Computed values

Compound & Symmetry & Functional & Remark & Result & experiment \\
\hline
W2Fe2Ca3O12 & Pm & DFT-HSE06 & - & electronic permittivity 4.91; refractive index 2.22; birefringence 0.008; reflectance below the gap 0.143; electronic polarisability 30.7 Å³ per formula unit & - \\
VO(PO4) & C2/m & DFT-HSE06 & - & electronic permittivity 3.61; refractive index 1.90; birefringence 0.339; reflectance below the gap 0.096; electronic polarisability 8.91 Å³ per formula unit & - \\
zircon (ZrSiO4) & - & DFT-HSE06 & - & electronic permittivity 3.69; refractive index 1.92; birefringence 0.054; reflectance below the gap 0.099; electronic polarisability 7.41 Å³ per formula unit & electronic permittivity = 3.84 (zircon, above 10^12 Hz), refractive index = 1.926 (zircon, at 589 nm, natural mineral), size of the birefringence = 0.06 (zircon, at 589 nm, uniaxial positive) \\
Na2P2S6 & P2_1/m & DFT-r2SCAN & - & electronic permittivity 3.95; ionic permittivity 2.55; refractive index 1.99; birefringence 0.277; reflectance below the gap 0.109; electronic polarisability 28.5 Å³ per formula unit & - \\
akimotoite (MgSiO3) & - & DFT-r2SCAN & - & electronic permittivity 3.00; ionic permittivity 6.25; refractive index 1.73; birefringence 0.029; reflectance below the gap 0.072; electronic polarisability 4.18 Å³ per formula unit & MgSiO3 (enstatite (orthorhombic), Pbca): size of the birefringence = 0.009; MgSiO3 (Pbca): electronic permittivity = 2.76 (along a, 60 K, polarised infrared reflectance); MgSiO3 (phase not stated): refractive index = 1.65 (at 589 nm) \\
Sr5CaTe6 & C2/m & DFT-HSE06 & - & electronic permittivity 5.40; refractive index 2.32; birefringence 0.001; reflectance below the gap 0.159; electronic polarisability 61.6 Å³ per formula unit & - \\
SiO2 & Imma & DFT-HSE06 & - & electronic permittivity 1.80; refractive index 1.34; birefringence 0.020; reflectance below the gap 0.021; electronic polarisability 3.00 Å³ per formula unit & SiO2 (amorphous): electronic permittivity = 2.13; SiO2 (quartz, P3121): refractive index = 1.544 (optical frequencies), size of the birefringence = 0.0091 (single crystal, at 589 nm, positive uniaxial) \\
Mg3V4P6O24 & P-1 & DFT-HSE06 & - & electronic permittivity 3.12; refractive index 1.77; birefringence 0.041; reflectance below the gap 0.077; electronic polarisability 40.2 Å³ per formula unit & - \\
Na3P3O6N3H3·H2O & C2 & DFT-r2SCAN & - & electronic permittivity 2.43; ionic permittivity 3.34; refractive index 1.56; birefringence 0.015; reflectance below the gap 0.048; electronic polarisability 17.1 Å³ per formula unit & - \\
Ge3O4 & P4_2/mbc & DFT-r2SCAN & - & electronic permittivity 4.81; ionic permittivity 9.70; refractive index 2.19; birefringence 0.045; reflectance below the gap 0.140; electronic polarisability 12.2 Å³ per formula unit & - \\
IrNiCa2O6 & P2_1/c & DFT-HSE06 & - & electronic permittivity 6.30; refractive index 2.51; birefringence 0.068; reflectance below the gap 0.185; electronic polarisability 17.3 Å³ per formula unit & - \\
tetragonal Rb2TeBr6 & - & DFT-HSE06 & - & electronic permittivity 3.91; refractive index 1.98; birefringence 0.009; reflectance below the gap 0.108; electronic polarisability 36.0 Å³ per formula unit & - \\
TaBaO2N & P4/mmm & DFT-r2SCAN & has imaginary modes & electronic permittivity 8.12; refractive index 2.85; birefringence 0.919; reflectance below the gap 0.231; electronic polarisability 11.6 Å³ per formula unit; highest polar longitudinal frequency 739 cm-1 & - \\
Pb4(CO3)Cl6·H2O & P21/m & DFT-HSE06 & - & electronic permittivity 4.25; refractive index 2.06; birefringence 0.073; reflectance below the gap 0.120; electronic polarisability 39.2 Å³ per formula unit & - \\
CaSr3Te4 & Cmmm & r2SCAN and r2SCAN+rVV10 & - & electronic permittivity 5.51; ionic permittivity 5.10; refractive index 2.35; birefringence 0.001; reflectance below the gap 0.162; electronic polarisability 41.0 Å³ per formula unit & - \\
CaBi2O5 & Pbca & DFT-r2SCAN & - & electronic permittivity 5.03; ionic permittivity 11.8; refractive index 2.24; birefringence 0.109; reflectance below the gap 0.147; electronic polarisability 16.8 Å³ per formula unit & - \\
AgZn2InS4 & I-42m & DFT-HSE06 & - & electronic permittivity 5.53; refractive index 2.35; birefringence 0.025; reflectance below the gap 0.163; electronic polarisability 25.2 Å³ per formula unit & - \\
TiHf3Ba4O12 & Amm2 & DFT-HSE06 & - & electronic permittivity 4.24; refractive index 2.06; birefringence 0.031; reflectance below the gap 0.120; electronic polarisability 35.3 Å³ per formula unit & - \\
tetragonal TlSe & - & r2SCAN and r2SCAN+rVV10 & - & electronic permittivity 10.7; ionic permittivity 23.6; refractive index 3.27; birefringence 0.318; reflectance below the gap 0.283; electronic polarisability 10.3 Å³ per formula unit & electronic permittivity = 12 \\
Cu2Sc2O5 & Pna21 & r2SCAN and HSE06 & - & electronic permittivity 4.34; ionic permittivity 10.2; refractive index 2.08; birefringence 0.091; reflectance below the gap 0.124; electronic polarisability 12.7 Å³ per formula unit & - \\
pyrite FeS2 & Pa-3 & PBE+U & - & electronic permittivity 9.10 & electronic permittivity = 19.8 (298 K) \\
monoclinic wolframite-type WCuO4 & - & DFT-HSE06 & - & electronic permittivity 5.00; refractive index 2.24; birefringence 0.062; reflectance below the gap 0.146; electronic polarisability 8.89 Å³ per formula unit & WCuO4 (P-1): electronic permittivity = 4.5 (along c, fit to index dispersion from interference fringes) \\
calcite (CaCO3) & - & DFT-r2SCAN & - & electronic permittivity 2.63; ionic permittivity 5.83; refractive index 1.62; birefringence 0.171; reflectance below the gap 0.056; electronic polarisability 5.14 Å³ per formula unit & electronic permittivity = 2.63 (in the basal plane, infrared reflectance), refractive index = 1.58 (powder, pigment average, visible), size of the birefringence = 0.172 (calcite, at 589 nm) \\
CrRbCl3 & C2/c & DFT-HSE06 & - & electronic permittivity 2.87; refractive index 1.69; birefringence 0.084; reflectance below the gap 0.066; electronic polarisability 11.9 Å³ per formula unit & - \\